First-principles data

tetragonal Ca$_{2}$ScIr$_{4}$Ge$_{3}$ (space group P-4m2, No. 115)
functional: r2SCAN meta-GGA
K$_{0}$: 138 GPa

orthorhombic nickel trialuminide (space group Cmcm, No. 63)
functional: DFT (PBEsol)
electrical resistivity at 300 K: 9 micro-ohm cm
measured: NiAl3 (Pnma): resistivity 28.8 μΩ cm (298 K, printed as conductivity)

cotunnite (plumbous chloride)
functional: r2SCAN+D3
formation energy from the elements: -1.5 eV/atom
measured: formation enthalpy -359.5 kJ/mol (at 298 K)

amorphous As$_{32}$Ge$_{31}$Te$_{37}$
functional: r2SCAN+rVV10
remark: a learned potential made the glass
density (d): 5.234 g/cm^3
Young's modulus (Y): 26.169 GPa
average coordination number: 2.943
average bond length: 2.582 Å
formation energy relative to the pure elements: 0.077 eV/atom

rhombohedral CaB$_{2}$S$_{4}$ (space group R-3, No. 148)
functional: r2SCAN meta-GGA
energy offset between the first and second valence bands: 0.00 eV

orthorhombic Zr$_{3}$O$_{3}$N$_{2}$ (space group Cmcm, No. 63), absolute temperature 300 K
functional: r2SCAN meta-GGA
phonon frequency below which 50% of the heat is carried: 70 1/cm
phonon frequency below which 90% of the heat is carried: 211 1/cm

tetragonal Pb$_{4}$CdS$_{5}$ (space group I4, No. 79)
functional: DFT (PBEsol)
lowest q = 0 optical phonon frequency ν$_{opt}$ (minus sign if imaginary): 47.51 1/cm

Pt2S3 (space group R-3m)
functional: optB86b-vdW
calculated band gap E$_{g}$: 0.0 eV

tetragonal CaSc$_{4}$Ga$_{5}$ (space group P4/mmm, No. 123)
functional: r2SCAN meta-GGA
shear modulus of elasticity: 32.3 GPa
Young's modulus (Y): 84.3 GPa
Poisson's ratio: 0.30
theoretical density: 4.81 g/cm^3
hydrostatic bulk modulus: 71.0 GPa
universal anisotropic index: 5.4

rhombohedral Ba$_{4}$O$_{3}$ (space group R-3m, No. 166)
functional: r2SCAN meta-GGA
remark: the crystal is unstable
energy released upon reaction with solid Ni: 0.25 eV per Ni atom

orthorhombic Y$_{3}$Rh$_{2}$Zn$_{9}$ (space group Immm, No. 71)
functional: r2SCAN meta-GGA
K$_{0}$: 97 GPa

monoclinic Ba$_{6}$AuSe$_{2}$I$_{3}$ (space group C2/m, No. 12)
functional: r2SCAN+rVV10
density of states at the Fermi energy including spin-orbit interaction: 0.34 per eV per atom